DFT results

SCAN+rVV10 run on ordered Al2Si0.5Ge1.5O7 (space group R-3m) (remark: doubtful: it includes the strain energy of another functional's geometry) finished: formation energy = -2.45 eV/atom
r2SCAN+rVV10 run on beta-Na2U2O7 finished: formation energy = -3.03 eV/atom [experiment: Na2U2O7 (P21/c): formation enthalpy -3204 kJ/mol (at 298 K, by solution calorimetry)]
PET-OMAD-S (machine-learned potential) run on Cs3K2AgSb2 (space group R-3m) finished: formation energy = -0.42 eV/atom
r2SCAN run on Sr2ZnGa7 (space group P-4m2) finished: formation energy = -0.47 eV/atom
r2SCAN run on TaV2N (space group C2/m) finished: formation energy = -0.84 eV/atom
HSE06 run on InGa2Al3N6 (space group P3m1) finished: formation energy = -0.91 eV/atom
LDA run on SrAgSeCl (space group P4/nmm) (remark: doubtful: it includes the strain energy of another functional's geometry) finished: formation energy = -1.49 eV/atom
r2SCAN run on MgAuZn4 (space group Cmcm) finished: formation energy = -0.14 eV/atom
r2SCAN run on orthorhombic antiperovskite Ca3SiO (space group Pnma) finished: formation energy = -1.64 eV/atom
r2SCAN run on Ni12B5As (space group Immm) finished: formation energy = -0.23 eV/atom
r2SCAN+rVV10 run on RbAgPuTeSe2 (space group P2_1/m) finished: formation energy = -1.22 eV/atom
r2SCAN run on Gd3IO8 (space group Cmcm) finished: formation energy = -2.57 eV/atom
OFR2 run on Li3IrO4 (space group Cmmm) (remark: not the ground state) finished: formation energy = -1.54 eV/atom
r2SCAN run on Sr3Ca7Zn4 (space group C2/m) finished: formation energy = -0.09 eV/atom
r2SCAN+U run on Mg30CoCrO32 (space group P4/mmm) finished: formation energy = -2.94 eV/atom
r2SCAN run on TaVCo (space group Amm2) finished: formation energy = -0.17 eV/atom